scandium tungsten oxide Sc2W3O12 (R-3c) / r²SCAN / formation energy per atom: -2.79 eV/atom; vs measured: Sc2W3O12 (Pbcn): formation enthalpy -4657 kJ/mol, or -2.839 eV/atom
cubic SiAs2 / r²SCAN / formation energy per atom: 0.03 eV/atom; vs measured: SiAs2 (Pbam): formation enthalpy -11.1 kJ/mol (298 K, direct synthesis drop calorimetry)
Y3Rh4In (R-3m) / r²SCAN / formation energy per atom: -0.82 eV/atom
ScAuOSe (Cmme) / HSE / formation energy per atom: -1.84 eV/atom
ZrZn8Si7Sb4As12 (P1) / r²SCANh / formation energy per atom: -0.23 eV/atom
calcium indium silicide Ca5InSi2 (I4/mcm) / r²SCAN / formation energy per atom: -0.56 eV/atom
silver copper oxide AgCuO2 (I4_1/a) / r²SCAN+U / formation energy per atom: -0.47 eV/atom
intermetallic Sr3CuZn2 (Pnma) / r²SCAN / formation energy per atom: -0.14 eV/atom
KLiTiF6 (P312) / r²SCAN / formation energy per atom: -3.51 eV/atom
intermetallic TaCu2 (I4/mmm) / SevenNet-0 (machine-learned potential) (remark: doubtful: it relaxed to a cell whose proportions differ from the given one's by over 8%) / formation energy per atom: 0.14 eV/atom
Cs6AgI5 (P-3m1) / r²SCAN+rVV10 / formation energy per atom: -1.47 eV/atom
hafnium zinc nitride Hf2ZnN (P6_3/mmc) / r²SCAN / formation energy per atom: -1.06 eV/atom
Hg4SSeTe2 (Ama2) / SOGGA11 (remark: doubtful: it includes the strain energy of another functional's geometry) / formation energy per atom: -0.21 eV/atom
Ag2BeSnSe4 (I-42m) / r²SCAN+rVV10 / formation energy per atom: -0.40 eV/atom
intermetallic Ru5Al3 (Cmmm) / PET-OMat-S (machine-learned potential) (remark: not the ground state) / formation energy per atom: -0.37 eV/atom
nickel telluride NiTe2 (P6_3/mmc) / rVV10 / formation energy per atom: -0.06 eV/atom; vs measured: NiTe2 (P-3m1): formation enthalpy -21 kcal/mol (298 K)